First-principles data

| compound | symmetry | case | functional | remark | result | experiment |
|---|---|---|---|---|---|---|
| rhombohedral dysprosium oxychloride | R-3m, no. 166 | - | r2SCAN+rVV10 | 4f moments left out | net moment 0.00 μB/atom | DyOCl (tetragonal PbFCl-type, P4/nmm): saturation moment per atom 3.067 μB (single crystal, in a saturating field, along a, 2 K, magnetometry) |
| tetragonal silver(I,III) oxide | P42/mmc, no. 131 | - | r2SCAN | - | least plasma energy over polarisations 2.92 eV; share of sunlight that a flat surface absorbs 53 %; transmittance of daylight through a film 200 nm thick 11 % | - |
| tetragonal lanthanum oxyiodide | P4/nmm, no. 129 | - | r2SCAN+D4 | - | theoretical band gap 3.78 eV | band gap 4.82 eV (powder, diffuse reflectance) |
| monoclinic SbSe5TcW2 | Cm, no. 8 | - | optB86b-vdW | - | volume 21.1 Å³/atom | - |
| tetragonal CoCs3O4 | I-42m, no. 121 | - | r2SCAN | - | energy of formation -1.33 eV/atom | - |
| orthorhombic Ag5AuIn2 | C222, no. 21 | +1.6% uniaxial strain along [010], other dimensions held | PBEsol | doubtful | energy relative to the unstrained cell 1.440 meV/atom | - |
| orthorhombic ordered Ba0.5Sr0.5I2 | Pmc21, no. 26 | - | HSEsol | - | theoretical band gap 4.54 eV | - |
| hexagonal B2Mo3S9 | P-62m, no. 189 | - | HSE06 | - | theoretical least direct gap 1.63 eV | - |
| body-centered cubic barium metal | - | at 4.5 GPa | r2SCAN | doubtful | density of states within about 0.2 eV of the Fermi level 1.073 states/eV per atom | - |
| hexagonal lithium peroxide | P63/mmc, no. 194 | - | BLYP+D3(BJ) | - | volume 7.8 Å³/atom | volume 8.47 Å³/atom (diffraction) |
| Bi2O3 | P-421c | - | r2SCAN | - | electronic permittivity 5.72; lowest optical vibration at Γ 30 cm⁻¹; highest vibration at Γ, with the longitudinal shift 646 cm⁻¹; mean frequency of the polar vibrations 82 cm⁻¹ | - |
| dolomite CaMgC2O6 | R-3 | at 3 GPa | PBEsol | doubtful | hole mass (harmonic mean over directions) 3.764 m_e | - |